Compound	Symmetry	Case	Method	Remark	Result	measured
CuPuS3Tl	No. 63	-	r²SCAN	-	site-resolved magnetic moment (Cu) -0.11 μ_B; site-resolved magnetic moment (Pu) 4.13 μ_B	-
Ag2Sc13	No. 2	-	r²SCAN	-	principal component of the electric field gradient at the silver site 3.65 ×10²¹ V/m²; ηQ(Ag) 0.42	-
In3La8Ru	No. 186	-	r²SCAN	-	In quadrupolar coupling constant CQ (absolute value) 58.7 MHz; max. NQR freq. (In) 9.55 MHz	-
BrGeI2Rb	No. 8	-	r2SCAN+rVV10	-	electron effective mass me* at 5° from a 0.11 m0; electron effective mass along the b axis 0.18 m0; electron m* at 5° relative to the a–b plane normal 0.93 m0	-
La6NiSb2	No. 189	-	r2SCAN+rVV10	-	Sb 5s orbital occupancy per atom 1.5; centre of gravity of the occupied Sb 5s states with respect to the Fermi energy -9.26 eV; Sb 5p orbital occupancy per atom 3.6; centre of gravity of the occupied Sb 5p states with respect to the Fermi energy -2.60 eV	-
monoclinic hafnium dioxide	-	O_i	HSE	-	metastable trap level Et − Ev (0/−1) 2.88 eV; metastable trap depth Ec − Et (0/−1) 2.81 eV; metastable trap level Et − Ev (−1/−2) 2.09 eV; metastable trap depth Ec − Et (−1/−2) 3.60 eV	-
La3MnAl3Ge2	P-62m	-	r²SCAN	-	Al 3p orbital occupancy per atom 2.1; centre of gravity of the occupied Al 3p states with respect to the Fermi energy -2.71 eV; Ge 4s orbital occupancy per atom 1.3; centre of gravity of the occupied Ge 4s states with respect to the Fermi energy -8.33 eV; Ge 4p orbital occupancy per atom 2.9; centre of gravity of the occupied Ge 4p states with respect to the Fermi energy -2.21 eV	-
Ti4CrC5	R-3m	-	r²SCAN	-	principal component of the electric field gradient at the chromium site -0.97 ×10²¹ V/m²; ηQ(Cr) 0.00; Cr quadrupolar coupling constant CQ (absolute value) 3.53 MHz; max. NQR freq. (Cr) 1.77 MHz	-
Pb7SnTe8	Fm-3m	-	HSE	-	calculated band gap with SOC 0.00 eV	-
Ni4Ta3	No. 139	+0.8% biaxial strain in the (110) plane	HSE	-	calculated bandgap 0.00 eV	-
Br5RbSrZn	No. 15	-	r2SCAN+rVV10	-	electron density-of-states effective mass 0.40 m0; 300 K effective density of conduction-band states NC 6.5e+18 cm⁻³; energy of the next conduction band above the lowest one 0.80 eV; valence-band hole effective mass 4.1 m0; mh* (DOS) 3.3 m0; effective density of states in the valence band at room temperature 1.5e+20 cm⁻³	-
Ba2SrZn2	No. 164	-	r²SCAN	-	ab-plane electron-phonon resistivity at room temperature 122.5 micro-ohm cm; phonon resistivity ρph parallel to c at room temperature 74.22 micro-ohm cm; electron-phonon mass enhancement parameter λ 0.753; mean free path of electrons at room temperature 2.385 nm	-
Ba3Cu2O5S2Sc2	No. 139	-	HSE	-	calculated Eg^dir 2.97 eV; calculated band gap with SOC 2.95 eV	band gap 3.27 eV (powder, diffuse reflectance)
Ba2S3Sr	No. 71	-	r2SCAN+rVV10	-	b-axis hole mass mh,b 0.70 m0; a-axis hole mass mh,a 1.0 m0; hole effective mass along [001] 1.1 m0	-
nickel metasilicate	No. 15	-	r2SCAN+U	-	B/G 2.07; longitudinal acoustic velocity 7.03 km/s; transverse speed of sound 3.81 km/s; average speed of sound 4.26 km/s; Debye characteristic temperature 574 K; κph,min 1.7 W/m-K	-
BiCu2GaO6	No. 146	-	r²SCAN	-	E_f -1.01 eV atom⁻¹	-
IrSb	No. 194	-	r²SCAN	-	SC gap 0.67 meV; relative spread of the superconducting gap 49 %; London penetration length 40 nm; ξ 140 nm; electronic heat capacity coefficient renormalised by electron-phonon coupling 3.9 mJ/(K² mol of formula units); D(EF) including both spins 0.44 per eV per atom	-
NTi3Zn	No. 63	(001) surface plane	r2SCAN+rVV10	-	specific surface energy 2.40 J/m2	-
Ta2O5	Pbam	electrons	r2SCAN+SOC	-	thermoelectric power at 900 K and a carrier density of 1e+18 cm⁻³ -685 μV/K; thermoelectric power at 900 K and a carrier density of 1e+19 cm⁻³ -488 μV/K; thermoelectric power at 900 K and a carrier density of 1e+20 cm⁻³ -295 μV/K; thermoelectric power at 900 K and a carrier density of 1e+21 cm⁻³ -129 μV/K	-
AcK2SbTe4	No. 10	-	r2SCAN+rVV10	-	centroid of the occupied Sb 5s PDOS (E_VBM = 0) -8.13 eV; Sb 5p orbital occupancy per atom 2.5; Te 5s orbital occupancy per atom 1.8; centroid of the occupied Te 5s PDOS (E_VBM = 0) -9.88 eV; Te 5p orbital occupancy per atom 4.7; centroid of the occupied Te 5p PDOS (E_VBM = 0) -1.30 eV	-
vanadium digermanide	No. 180	(0001) surface plane	r²SCAN	-	specific surface energy 1.42 J/m2	-
β-silicon nitride	-	O_i-B_Si associate	HSE	B_Si–O_i(0) can rearrange into a lower defect; B_Si–O_i can rearrange into a lower defect	E_bind for B_Si⁰ + O_i⁰ ⇌ (B_Si–O_i)⁰ (positive means attraction) 1.13 eV	-
In3Mn2Ni	No. 123	-	SOGGA	-	density of states within about 0.2 eV of the Fermi energy 0.651 states/eV per atom; near-EF spin polarization -12.54 %; maximum spin magnetic moment on a single atom 3.009 μ_B; E_MAE (easy axis > 0) 0.136 meV/atom; MAE density (easy axis if positive) 1.376 MJ/m³; mL (most magnetic element) 0.018 μ_B	-
AgGaS4Si	No. 82	Ag_Ga	r2SCAN with HSE06 band edges	-	trap level Et − Ev (−1/−2) 1.62 eV; trap depth Ec − Et (−1/−2) 1.94 eV	-